First-principles data

| compound | space group | case | experiment | functional | remark | result |
|---|---|---|---|---|---|---|
| amorphous Si68Ca32 oxynitride with 18% N | - | - | - | r2SCAN+rVV10 | a learned potential made the glass | harmonic vibrational heat capacity per unit mass at 500 K 0.920 J/g·K; harmonic vibrational heat capacity per unit mass at 600 K 0.973 J/g·K |
| magnesium zinc oxide (MgZn6O7) | Imm2, no. 44 | neutral v(Zn) defect (site 2 of 3), 28-atom simulation cell | - | PBE0 | doubtful: the moment doesn't fit the electron count, so bands are partly filled on this k-mesh | computed largest eigenvalue gap in the neighborhood of the Fermi level 1.404 eV; computed highest occupied to lowest unoccupied eigenvalue gap 0.000 eV; total spin magnetic moment of the cell 1.5 μB; highest spin magnetic moment among all atomic sites 0.406 μB |
| CaMgPtGa | Amm2 | - | - | DFT (r2SCAN) | - | second-order elastic constant C44 31.5 GPa; second-order elastic constant C55 23.5 GPa; second-order elastic constant C66 56.3 GPa |
| CdICl | P2_1/m, no. 11 | - | - | r2SCAN+rVV10 shifted to the HSE06 gap | - | refractive index n (λ → ∞) 2.04; ε_∞ 4.15; refractive index at 589 nm 2.11; Δn (long-wavelength limit) 0.040; birefringence Δn at 589 nm 0.053; Abbe value 20 |
| rubidium sodium nitride (RbNaN4) | I4_1/amd, no. 141 | - | - | DFT (r2SCAN) | - | magnitude of C_Q(Na) 3.80 MHz; highest NQR transition frequency for Na 1.90 MHz; V_zz(N) -4.98 ×10²¹ V/m²; asymmetry parameter of the electric field gradient at N 0.18; magnitude of C_Q(N) 2.46 MHz; highest NQR transition frequency for N 1.95 MHz |
| CsErSiS4 | P2_12_12_1, no. 19 | - | - | r2SCAN+rVV10 shifted to the HSE06 gap | - | refractive index n (λ → ∞) 2.14; ε_∞ 4.58; refractive index at 589 nm 2.21; Δn (long-wavelength limit) 0.063; birefringence Δn at 589 nm 0.077; Abbe value 22 |
| Au-Ag compound Au3Ag2 | C2/m, no. 12 | - | - | DFT (PBEsol) | - | Debye temperature from elastic wave velocities 187.7 K |
| Sr2O(CN2) | R-3m, no. 166 | La(Sr) defect, optimal growth conditions for forming the defect | - | r2SCAN with HSE06 band edges | further charges may be stable | defect formation energy at mid-gap -0.33 eV |
| V(CO3)2 (vanadium(IV) carbonate) | P-1, no. 2 | - | - | r2SCAN+U+rVV10 | - | volume 10 Å^3/atom |
| magnesiochromite (magnesium chromite) | - | - | - | r2SCAN+U | - | chromium 3d occupation number per atom 4.1; chromium 3d band centre (filled states only, valence band top at zero) -2.19 eV; oxygen 2p occupation number per atom 5.1; oxygen 2p band centre (filled states only, valence band top at zero) -3.62 eV |
| NiGe(101)/Ge(111) contact with In dopant atoms on interfacial Ge sites | - | 1.79×10¹⁴ cm⁻² | - | DFT (r2SCAN) | the Fermi level reaches a band edge; an idealized interface; this method failed its lab check | n-SBH shift relative to the undoped interface 0.08 eV |
| H2SeO4 | P2_12_12_1, no. 19 | - | - | r2SCAN+rVV10 | - | high-frequency edge of the phonon DOS 3097 cm-1; highest longitudinal-optic mode frequency at the Brillouin zone centre 3097 cm-1; phonon band center 748 cm-1; θ_D (from mean phonon frequency) 1435 K; widest phononic band gap 1544 cm-1; ZPVE 139.1 meV/atom |
| La2Y2Ge2N | I4/mmm, no. 139 | - | - | DFT (r2SCAN) | - | lanthanum 5d occupation number per atom 1.9; La 5d-band center vs. E_F (occupied states) -1.96 eV; lanthanum 4f occupation number per atom 0.1; La 4f-band center vs. E_F (occupied states) -1.69 eV; yttrium 4d occupation number per atom 1.7; Y 4d-band center vs. E_F (occupied states) -2.83 eV |
| Sr-Zr-Pt compound SrZr2Pt2 | I4/mmm, no. 139 | - | - | DFT (r2SCAN) | - | unscreened plasma energy of the conduction electrons 3.46 eV; smallest eigenvalue of the unscreened plasma frequency tensor 3.29 eV; energy of the lowest-lying plasmon 12.81 eV; solar absorptance of an opaque sample 50 %; T_lum (film thickness 10 nm) 32 %; spectral width of the hyperbolic regime 0.00 eV |
| rubidium potassium copper carbide (RbKCu2C4) | P-4m2, no. 115 | 1:1 superlattice | - | HSE06+BSE | - | ground-state direct-exciton binding energy 0.946 eV; lowest bright exciton energy 2.471 eV; E_onset (α = 10 μm⁻¹) 2.439 eV |
| C5H10Br2O2 | P21/c | - | - | r2SCAN + spin-orbit coupling | - | spin splitting ΔE_VB 0.00 meV; VB spin-splitting coefficient α 0.00 eV Å; conduction-band spin splitting 0.00 meV; coefficient α of the linear-in-k spin splitting in the conduction band 0.00 eV Å |
| Cd3Hg2Zn3S8 | P3m1 | - | - | PET-MAD-S 1.6+D3(BJ) (machine-learned potential) | - | volume 23 Å^3/atom |
| Fe-Ru-Ir compound FeRuIr | Imm2, no. 44 | - | - | DFT (r2SCAN) | - | net spin moment 0.0 μB per atom |
| strontium calcium arsenide (SrCaAs2) | P-62m, no. 189 | - | - | r2SCAN+rVV10 | - | formation energy -1.3 eV atom⁻¹ |
| AlSiPS | P3m1, no. 156 | - | - | r2SCAN+rVV10 | - | bulk elastic modulus 37 GPa |
| CaRu(PO4)2 | C2/m, no. 12 | - | - | DFT (r2SCAN) | - | m_h* (⊥ ab plane) 6.2 m₀; m_h* along b 7.6 m₀; effective hole mass parallel to a 24 m₀ |
| InBi3S2SeTe3 | Imm2 | - | - | DFT (r2SCAN) | - | computed band gap 0.0 eV |
| BaCu2GeSe4 | I222 | - | - | r2SCAN+rVV10 | - | average Bader volume of Ba 27.3 Å³; average Bader volume of Cu 17.1 Å³; average Bader volume of Ge 15.1 Å³; average Bader volume of Se 31.4 Å³ |
| epsilon-indium monoselenide | - | +1% [11-20] uniaxial strain | - | rVV10 | - | wavenumber of the lowest-lying optical phonon at the Brillouin zone centre (negative if imaginary) 18.88 cm-1 |
| rhodochrosite (manganese(II) carbonate) | - | - | C33 133 GPa (Brillouin scattering), C44 44.5 GPa (Brillouin scattering), C66 66 GPa (Brillouin scattering) | PBE0 | - | elastic modulus C33 124 GPa; elastic modulus C44 40.5 GPa; elastic modulus C66 61.0 GPa |
| Sr2LaAgSe4 | P2/m | neutral Ag vacancy, Ag-rich | - | r2SCAN+rVV10 | - | ΔE_f without atomic relaxation 1.06 eV |
| rock salt rubidium hydride | Fm3̄m | K dopant on a Rb site | - | hybrid DFT (HSE06) | - | transition level ε(+2/0) measured from the VBM 1.25 eV; transition level ε(+2/0) measured down from the CBM 2.65 eV |
| C10H8CoN2S2 | C2/c, no. 15 | - | - | r2SCAN+rVV10 | - | bulk elastic modulus 15 GPa |
| thallium lead chloride (TlPb2Cl5) | P2_1/c, no. 14 | - | - | r2SCAN+rVV10 | - | mean net atomic charge of Tl from Bader analysis 0.77 e; mean net atomic charge of Pb from Bader analysis 1.35 e; mean net atomic charge of Cl from Bader analysis -0.69 e |
| Y-Co-Ir-Ga compound YCoIr2Ga4 | R-3m, no. 166 | - | - | DFT (r2SCAN) | metallic, and in good metals electrons carry most of the heat | B/G ratio 2.50; longitudinal wave velocity 4.40 km/s; v_t 2.25 km/s; mean sound speed 2.52 km/s; T_D 298 K; minimum lattice thermal conductivity 0.78 W m-1 K-1 |
| Ni-Zn-In compound NiZn2In | Cmcm, no. 63 | - | - | DFT (r2SCAN) | - | electronic DOS at the Fermi energy 0.29 per eV per atom |
| strontium calcium tin oxide (Sr3CaSn4O12) | Pm, no. 6 | positive charge carriers (holes) | - | HSE06 + spin-orbit coupling | - | S (600 K, doping 1e+18 cm⁻³) 772 uV/K; S (600 K, doping 1e+19 cm⁻³) 574 uV/K; S (600 K, doping 1e+20 cm⁻³) 376 uV/K; S (600 K, doping 1e+21 cm⁻³) 185 uV/K |